First-principles data

## PbMn3(PO4)3 (space group Imma)
r2SCAN+U results
maximum sphere-projected spin moment: 4.23 Bohr magnetons
total energy of the lowest non-AM ordering minus that of the lowest AM ordering: -8.1 meV per magnetic atom

## Zn2CuTi (space group P4/mmm, no. 123)
r2SCAN meta-GGA results
maximum sphere-projected spin moment: 0.79 Bohr magnetons

## KRuP2O8 (space group P-1, no. 2)
r2SCAN meta-GGA results
maximum sphere-projected spin moment: 1.46 Bohr magnetons

## Th3P4-type Gd3S4
r2SCAN meta-GGA results
maximum sphere-projected spin moment: 6.98 Bohr magnetons
total energy of the lowest non-AM ordering minus that of the lowest AM ordering: -1.9 meV per magnetic atom

## Cu2UP2 (space group P-3m1, no. 164)
r2SCAN meta-GGA results
maximum sphere-projected spin moment: 1.98 Bohr magnetons
experimental value: ordered moment = 2 μB (for U)

## Mg2Co2Si (space group P4/mbm)
r2SCAN meta-GGA results
maximum sphere-projected spin moment: 1.03 Bohr magnetons
total energy of the lowest non-AM ordering minus that of the lowest AM ordering: -14 meV per magnetic atom

## Ti6O7 (space group P-1)
r2SCAN+U results
maximum sphere-projected spin moment: 0.54 Bohr magnetons

## In5Co (space group I4/mcm, no. 140)
r2SCAN meta-GGA results
maximum sphere-projected spin moment: 1.07 Bohr magnetons

## VCrRbS3 (space group P21/m, no. 11)
r2SCAN meta-GGA results
maximum sphere-projected spin moment: 2.93 Bohr magnetons

## RhCoSr2O5 (space group Cmc21, no. 36)
r2SCAN+U results
maximum sphere-projected spin moment: 2.69 Bohr magnetons
total energy of the lowest non-AM ordering minus that of the lowest AM ordering: -73 meV per magnetic atom

## Co2ZrSc2 (space group P4/mbm, no. 127)
r2SCAN meta-GGA results
maximum sphere-projected spin moment: 1.02 Bohr magnetons
total energy of the lowest non-AM ordering minus that of the lowest AM ordering: -29 meV per magnetic atom

## C10H14Cl2CoN2O2 (space group P-1, no. 2)
r2SCAN+rVV10 results
maximum sphere-projected spin moment: 2.57 Bohr magnetons